Simulation summary

Formula	Space group	Case	Functional	Remark	Result	experimental value
CdSiAsP	Cc	As vacancy	HSE06	-	trap level Et − Ev (3+/2+) 0.12 eV; trap depth Ec − Et (3+/2+) 1.70 eV; trap level Et − Ev (2+/1+) 0.17 eV; trap depth Ec − Et (2+/1+) 1.65 eV; trap level Et − Ev (1+/0) 0.68 eV; trap depth Ec − Et (1+/0) 1.14 eV	-
cubic ZrN(100)/hexagonal GaN(10-10) interface	-	-	r²SCAN+rVV10 with HSE06 band edges	this method failed a lab check: a barrier's change between two metals on one substrate	electron injection barrier 1.38 eV; hole injection barrier 1.82 eV	-
LiH2AsO4	Pna21	-	GW (G₀W₀@r²SCAN)	-	calculated E_gap 8.07 eV	-
orthorhombic B2Se4Sr	#66	-	HSE06	-	calculated E_gap 2.59 eV	-
monoclinic I2Pb3Se2	#12	-	PBEsol	-	conduction-band effective mass 0.26 m_0	-
rhombohedral KNO3	#155	-	vdW-DF-cx	-	average volume per atom 17.0 Å^3/atom	KNO3 (R3m): volume = 15.53 Å³/atom (298 K, diffraction)
monoclinic GeKSe4Sm	#4	-	r²SCAN+rVV10 shifted to the HSE06 gap	4f levels left out	calculated absorption onset energy minus bandgap 0.19 eV; energy at which direct absorption first reaches 10 per micrometre 3.30 eV; α_direct at λ = 589 nm 0.00 per μm; ideal solar cell efficiency η (thickness L = 0.5 μm, direct absorption) 8.5 %	-
C40 NbSi2(11-21) surface	#180	-	r2SCAN	on (11−21), with the saddle 0.10 eV below the gas	r²SCAN barrier height Eb for dissociative chemisorption of gaseous NH3 0.00 eV	-
Si-La-Sc-O-N glass (cation ratio Si:La:Sc = 39:36:25, N/(N+O) = 0.3)	-	-	a learned potential	-	density 4.560 g/cm^3; atomic number density ρ0 71.595 atoms/nm³; average cation coordination 5.559	-
triclinic C22H12S2	#1	-	r²SCAN+rVV10	-	effective mass of holes at 7° to the ac-plane normal 2.9 m_0; effective mass of holes at 7° to the a-axis 5.0 m_0; hole effective mass perpendicular to the ab plane 22 m_0	-
monoclinic Cu2S4SiZn	#7	-	r2SCAN	-	powder d_eff 10.1 pm/V; largest second-harmonic generation d coefficient for all-parallel polarisations 16.7 pm/V; Miller's rule coefficient Δ 0.053 pm/V	-
MgHg2CdTe4	I-42m	(102) surface, ending in MgHg2CdTe4 over MgHg2CdTe4	r²SCAN+rVV10	-	outward displacement of the outermost Te atoms relative to the slab centre 0.24 Å; outward displacement of the outermost Hg atoms relative to the slab centre -0.60 Å; outward displacement of the outermost Mg atoms relative to the slab centre -0.60 Å; outward displacement of the outermost Cd atoms relative to the slab centre -0.62 Å	-
pyrochlore Hg2O7Sb2	-	at 600 K	r2SCAN	-	cutoff frequency for 50% of the phonon heat transport in 100 nm grains 77 1/cm; cutoff frequency for 90% of the phonon heat transport in 100 nm grains 355 1/cm	-
hexagonal Al3AuNiPdZr3	#174	-	r2SCAN	-	avg. Bader charge (Zr) 1.61 e; avg. Bader charge (Ni) -2.98 e; avg. Bader charge (Pd) -2.58 e; avg. Bader charge (Au) -2.74 e; avg. Bader charge (Al) 1.16 e	-
monoclinic Br4CCe4I	#12	-	r²SCAN+U	-	magnetization 0.066 T; spin polarisation P(EF) 2 %	-
tetragonal AgF4Sr	#140	-	r2SCAN	-	cv at 298 K 0.493 J/g·K	-
trigonal Fe2O9RuSr3	#164	-	r²SCAN+U	-	maximum ρλ over the transport axes 127 ×10⁻¹⁶ Ω m²; spin polarization of the current 100 %	-
trigonal ClGaSe	#164	-	an optimally tuned hybrid with spin-orbit coupling	-	calculated E_gap 4.29 eV	-
orthorhombic HfSnTi2	#63	-	r2SCAN	-	mean atoms-in-molecules (AIM) basin volume for Hf 19.4 Å^3; mean atoms-in-molecules (AIM) basin volume for Ti 14.4 Å^3; mean atoms-in-molecules (AIM) basin volume for Sn 28.6 Å^3	-
CsYSe4	P4/nbm	at 300 K	r²SCAN+rVV10	-	lattice thermal conductivity (kL) 1.7 W m⁻¹ K⁻¹; monoisotopic lattice thermal conductivity 1.7 W m⁻¹ K⁻¹; κL at 100 nm grain size 1.2 W m⁻¹ K⁻¹; thermal diffusivity α (lattice only) 1.2 mm²/s; CV/V 1.37 MJ/(m³ K); heat-capacity-weighted anharmonic linewidth-to-frequency ratio in percent 2.6	-
monoclinic AsClFeO2	#11	-	r²SCAN+U	-	ΔE_hull 77 meV atom⁻¹; density 4.34 g/cm^3	-
cubic Rh12SiY4	#229	-	r2SCAN	-	K0 177 GPa	-
triclinic Bi2MnO6Y	#1	-	HSE06	-	calculated minimum direct band gap 3.32 eV; calculated band gap including spin-orbit coupling 3.04 eV	-
tetragonal BrCl3La4O4	#99	-	r2SCAN	-	electron effective mass in the ab plane 0.71 m_0; electron effective mass along [001] 2.0 m_0	-
monoclinic IrSnTe	#4	-	r2SCAN	-	elastic stiffness constant C11 202 GPa; elastic stiffness constant C12 69.3 GPa; elastic stiffness constant C13 64.7 GPa; elastic stiffness constant C22 253 GPa; elastic stiffness constant C23 61.2 GPa; elastic stiffness constant C33 211 GPa	-
monoclinic Cl2Ni3O10Se4	#12	-	r²SCAN+U	-	ΔE_hull 0.0 meV atom⁻¹; density 4.32 g/cm^3	-
rhombohedral FeIn2O6Sc	#146	-	r²SCAN+U	-	square root of the per-axis mean-square displacement (MSD) of Fe at 0 K 0.038 Å; square root of the per-axis mean-square displacement (MSD) of Sc at 0 K 0.040 Å; square root of the per-axis mean-square displacement (MSD) of In at 0 K 0.033 Å; square root of the per-axis mean-square displacement (MSD) of O at 0 K 0.054 Å	-
orthorhombic CaFLiO6Ta2	#74	-	HSE06	-	calculated E_gap 5.35 eV	-
rhombohedral BiGaO3	#161	at 300 K	r2SCAN	-	median MFP of heat-carrying phonons 50 nm; median heat-carrier speed 2.7 km/s; median lifetime of the phonons responsible for heat conduction 16 ps	-
tetragonal HfNaNbO6Sr	#131	-	HSE06+BSE	-	lowest direct exciton binding energy 0.634 eV; index of refraction at 589 nm (excitons included) 2.209	-
tetragonal BiTl8	#139	-	r2SCAN	-	average volume per atom 30.6 Å^3/atom	-
RbTlGeSe3	C2/m	-	r²SCAN+rVV10	-	rubidium electric field gradient (Vzz) 3.18 ×10²¹ V/m²; asymmetry parameter of the electric field gradient at Rb 0.24; absolute value of the nuclear quadrupole coupling constant of rubidium 10.3 MHz; highest nuclear quadrupole resonance frequency of rubidium 5.18 MHz; thallium electric field gradient (Vzz) -11.0 ×10²¹ V/m²; asymmetry parameter of the electric field gradient at Tl 0.57	-